{"formula": "monoclinic C8H6N2S6", "sg": "P2_1/c, no. 14", "case": "under an applied pressure of 1 GPa", "xc": "DSH", "computed bandgap [eV]": 1.41}
{"formula": "ReGa5", "sg": "Cmce", "xc": "r²SCAN", "computed bandgap [eV]": 0.00}
{"formula": "monoclinic As2 La4 S1 Se2", "sg": "C2/m, no. 12", "xc": "GGA-PBEsol", "computed bandgap [eV]": 0.00}
{"formula": "triclinic C5H7N3O4", "sg": "P-1, no. 2", "xc": "HSE", "computed bandgap [eV]": 4.45}
{"formula": "orthorhombic Ag2 S4 Si1 Sr1", "sg": "I222, no. 23", "measured": "Ag2 S4 Si1 Sr1 (tetragonal Ag2BaGeS4 type, I-42m): band gap = 2.08 eV (powder, diffuse reflectance)", "xc": "DD-RSH-CAM with spin-orbit coupling", "computed bandgap [eV]": 2.23}
{"formula": "orthorhombic hafnium selenide HfSe2", "sg": "Pnma, no. 62", "measured": "HfSe2 (1T): band gap = 1.1 eV (indirect)", "xc": "r²SCAN", "computed bandgap [eV]": 0.66}
{"formula": "monoclinic C10H22Cl4N2Pt", "sg": "P2_1/c, no. 14", "xc": "r²SCAN+rVV10", "computed bandgap [eV]": 2.66}
{"formula": "triclinic C4H12F6N10Si", "sg": "P-1, no. 2", "xc": "r²SCAN+rVV10", "computed bandgap [eV]": 4.49}
{"formula": "Bi5GaF6", "sg": "R32", "xc": "r²SCAN", "computed bandgap [eV]": 1.21}
{"formula": "Li2Ba2RuO6", "sg": "C2/m", "xc": "r²SCAN", "computed bandgap [eV]": 0.00}
{"formula": "rhombohedral barium platinum oxide Ba4PtO6", "sg": "R-3c, no. 167", "xc": "HSE", "computed bandgap [eV]": 3.39}
{"formula": "KTiSnCl6", "sg": "C2/c", "xc": "r²SCAN+U+rVV10", "computed bandgap [eV]": 1.57}
{"formula": "orthorhombic barium tantalum arsenide Ba3TaAs4", "sg": "Pnma, no. 62", "xc": "HSE", "computed bandgap [eV]": 0.00}
{"formula": "rhombohedral ordered Na0.5Li0.5SnBr3", "sg": "R3, no. 146", "xc": "r²SCAN", "computed bandgap [eV]": 3.17}
{"formula": "β-Mn2V2O7", "sg": "C2/m", "case": "-2.4% biaxial strain in the (001) plane, other dimensions held", "measured": "unstrained Mn2V2O7 (beta, monoclinic thortveitite-like, C2/m): band gap = 1.75 eV (powder, UV-vis diffuse reflectance)", "xc": "GAM", "computed bandgap [eV]": 1.04}
{"formula": "rhombohedral intermetallic Ta2PtAl3", "sg": "R-3m, no. 166", "xc": "GGA-PBEsol", "computed bandgap [eV]": 0.00}